Simulation summary

Q: What does rVV10 give for ordered In₀.₂₅Al₀.₂₅Ga₀.₅Te₀.₂₅Se₀.₇₅ (Cm, no. 8) (-0.8% equibiaxial strain in (100)) (remark: without LO-TO splitting)?
A: The top zone-centre optical mode is 354 1/cm.

Task: estimate the r2SCAN result for ScMnRhPt (F4̄3m, no. 216) (remark: without LO-TO splitting).
Answer: top zone-centre optical mode 251 1/cm

Q: What does PBEsol give for ordered PbZr₀.₅Ti₀.₅O₃ (Cm, no. 8) (remark: without LO-TO splitting)?
A: The top zone-centre optical mode is 715 1/cm.

Q: What does MACE-MPA-0 (machine-learned potential) give for D022 VPd3 (I4/mmm) (remark: without LO-TO splitting)?
A: The top zone-centre optical mode is 191 1/cm.

Task: estimate the HSE06 result for Hf₂WIn (P4/mmm, no. 123) (remark: without LO-TO splitting).
Answer: top zone-centre optical mode 176 1/cm

Q: What does r2SCAN give for vanadium hemicarbide (P3̄m1, no. 164) (remark: without LO-TO splitting)?
A: The top zone-centre optical mode is 684 1/cm.

Task: estimate the PBEsol result for Sc6Ru3Pd2 (Immm) (remark: without LO-TO splitting).
Answer: top zone-centre optical mode 287 1/cm

Q: What does r2SCAN give for SrMgNiH₄ (P2₁3, no. 198) (remark: without LO-TO splitting)?
A: The top zone-centre optical mode is 1616 1/cm.

Q: What does r2SCAN+rVV10 give for InGeSbSe₄ (R3m, no. 160) (remark: without LO-TO splitting)?
A: The top zone-centre optical mode is 220 1/cm.

Q: What does PBEsol give for Mn6InGaC2 (Fm-3m) (remark: without LO-TO splitting)?
A: The top zone-centre optical mode is 707 1/cm.

Q: What does PBEsol give for ordered In₀.₅Ga₀.₅YN₂ (R3m, no. 160) (remark: without LO-TO splitting)?
A: The top zone-centre optical mode is 644 1/cm.

Task: estimate the r2SCAN+rVV10 result for Ba2ZnSb2 (Cmc21) (remark: without LO-TO splitting).
Answer: top zone-centre optical mode 146 1/cm

Task: estimate the r2SCAN+rVV10 result for zinc monoxide (F4̄3m, no. 216) (remark: without LO-TO splitting).
Answer: top zone-centre optical mode 398 1/cm
Experimentally, ZnO (P63mc) has a highest zone-centre phonon of 551.7 cm⁻¹ (single crystal, 10 K, inelastic neutron scattering).

Task: estimate the r2SCAN result for SrMo₂Si₂C (P4/mmm, no. 123) (+3.6% [100]/[001] shear strain) (remark: without LO-TO splitting).
Answer: top zone-centre optical mode 540 1/cm

Task: estimate the PET-OMat-S (machine-learned potential) result for Mo₃PtB₄ (Pmmm, no. 47) (remark: without LO-TO splitting).
Answer: top zone-centre optical mode 768 1/cm

Task: estimate the r2SCAN+rVV10 result for Tl₂PbZrS₄ (C2/c, no. 15) (remark: without LO-TO splitting).
Answer: top zone-centre optical mode 317 1/cm

Task: estimate the HISS+SOC result for Rb₃AuI₂ (I4/mmm, no. 139) (remark: without LO-TO splitting).
Answer: top zone-centre optical mode 78 1/cm

Task: estimate the GFN1-xTB (tight binding) result for rock-salt GaN (Fm-3m) (+1.5% biaxial strain in the (110) plane) (remark: without LO-TO splitting).
Answer: top zone-centre optical mode 102 1/cm
Measurements on unstrained GaN (F-43m) find a highest zone-centre phonon of 552 cm⁻¹.

Q: What does PBEsol give for W (P6/mmm) (remark: without LO-TO splitting)?
A: The top zone-centre optical mode is 172 1/cm.

Q: What does r2SCAN give for Sr₄PdTi₃O₁₂ (P1̄, no. 2) (remark: without LO-TO splitting)?
A: The top zone-centre optical mode is 822 1/cm.

Task: estimate the PBEsol result for ZrTi2CuCd2 (I4/mmm) (on the lattice of ZrTi2CuIn2) (remark: without LO-TO splitting).
Answer: top zone-centre optical mode 231 1/cm

Q: What does PET-OMAD-S (machine-learned potential) give for ordered Al₀.₅Ga₁.₅Se₃ (P1, no. 1) (remark: without LO-TO splitting)?
A: The top zone-centre optical mode is 392 1/cm.

Task: estimate the HSE06+D3 result for tellurium disulfide (R3̄m, no. 166) (-1% equibiaxial strain in (0001)) (remark: without LO-TO splitting).
Answer: top zone-centre optical mode 318 1/cm

Task: estimate the r2SCAN result for pseudowollastonite-type strontium metasilicate (-1.6% equibiaxial strain in (100)) (remark: without LO-TO splitting).
Answer: top zone-centre optical mode 1163 1/cm

Task: estimate the HISS result for Ti₃Si (Pm3̄n, no. 223) (lattice parameters set to V₃Si values) (remark: without LO-TO splitting).
Answer: top zone-centre optical mode 406 1/cm

Q: What does PET-MAD-S 1.6 (machine-learned potential) give for SrLaCuGa (F-43m) (remark: without LO-TO splitting)?
A: The top zone-centre optical mode is 136 1/cm.

Task: estimate the PET-OMat-S (machine-learned potential) result for Ti₂CrIr₂NiAl₂ (P4̄m2, no. 115) (remark: without LO-TO splitting).
Answer: top zone-centre optical mode 343 1/cm

Q: What does PET-OMat-S (machine-learned potential) give for CoNiRhSe₄ (Cm, no. 8) (remark: without LO-TO splitting)?
A: The top zone-centre optical mode is 232 1/cm.

Task: estimate the r2SCAN result for BaCaTaN₃ (Cmcm, no. 63) (remark: has imaginary modes; without LO-TO splitting).
Answer: top zone-centre optical mode 803 1/cm

Task: estimate the PET-MAD-S 1.6 (machine-learned potential) result for magnesium germanium nitride (R3̄m, no. 166) (remark: without LO-TO splitting).
Answer: top zone-centre optical mode 986 1/cm

Task: estimate the LDA result for LiTiIrSn (F4̄3m, no. 216) (remark: without LO-TO splitting).
Answer: top zone-centre optical mode 413 1/cm

Q: What does LC-ωPBE give for Ba₂LaNbO₆ (C2/m, no. 12) (+1% [100] uniaxial strain) (remark: without LO-TO splitting)?
A: The top zone-centre optical mode is 804 1/cm.